Simulation summary

According to SevenNet-0 (machine-learned potential), CsLiPtF6 [P312] has a lowest q = 0 optical phonon frequency ν$_{opt}$ (minus sign if imaginary) of 50.38 cm⁻¹. According to r2SCAN meta-GGA, Mg$_{8}$Cu$_{2}$Zn [Immm, orthorhombic] has a reflectance at 450 nm of 82 %, a reflectance at 550 nm of 80 %, a reflectance at 633 nm of 80 % and a reflectance at 650 nm of 79 %. At the r2SCAN + spin-orbit coupling level, conduction electrons in Mg$_{2}$InPN$_{4}$ [Pmn2$_{1}$, orthorhombic] shows a S (300 K, doping 1e+18 cm⁻³) of -341 uV/K, a S (300 K, doping 1e+19 cm⁻³) of -158 uV/K and a S (300 K, doping 1e+20 cm⁻³) of -44 uV/K. At the r2SCAN meta-GGA level, Ba$_{4}$Sr$_{8}$Ca [R$\bar{3}$m, rhombohedral] shows a cohesive energy of 1.88 eV/atom and a crystallographic density D$_{x}$ of 2.88 g/cm3. According to DFT-LDA, B$_{2}$AsP [P$\bar{4}$m2, tetragonal] (superlattice with 3/3 periodicity) has a V/N of 12 Å³/atom. According to r2SCAN meta-GGA, K2PuO3 [C2/m] has a computed E$_{g}$ (direct) of 0.90 eV and a computed E$_{gap}$ with SO coupling of 0.80 eV. At the r2SCAN+U level, Fe$_{11}$TiO$_{16}$ [Pnnm, orthorhombic] shows an energy above the ground-state hull of 4 meV atom⁻¹ and a crystallographic density D$_{x}$ of 5.04 g/cm3. According to r2SCAN meta-GGA, Hf2RhAu [P4/mmm] has an interband part of Im ε(ω) at a photon energy of 0.5 eV of 66, an interband part of Im ε(ω) at a photon energy of 0.75 eV of 59, an interband part of Im ε(ω) at a photon energy of 1 eV of 40, an interband part of Im ε(ω) at a photon energy of 1.25 eV of 25, an interband part of Im ε(ω) at a photon energy of 1.5 eV of 16 and an interband part of Im ε(ω) at a photon energy of 2 eV of 7.5. According to r2SCAN+U, Ti$_{3}$W$_{2}$O$_{10}$ [P2$_{1}$/c, monoclinic] has a rigidity modulus of 104 GPa and an elastic modulus (E) of 272 GPa. According to r2SCAN+U, double perovskite La$_{2}$CoMnO$_{6}$ [P2$_{1}$/c, monoclinic] has a magnetic moment of 0.6 Bohr magnetons per atom. When it is measured, the saturation moment per atom is 0.568 μB (powder, 5 K, vibrating-sample magnetometry at 5 T). According to DFT (PBEsol), AgCuSb$_{2}$ [Amm2, orthorhombic] has a V/N of 23 Å³/atom. At the HSE06 hybrid DFT level, As on Si's site in 2H-SiC [P63mc] (remark: further charges may be stable) shows a (+1/0) charge transition level above the VBM of 3.11 eV and a (+1/0) charge transition level below the CBM of 0.05 eV. Experiment gives SiC (4H, P63mc) a defect level below the conduction band of 66.8 meV (for As, donor, hexagonal site) and a defect level below the conduction band of 127 meV, or 0.127 eV (for As, donor, cubic site).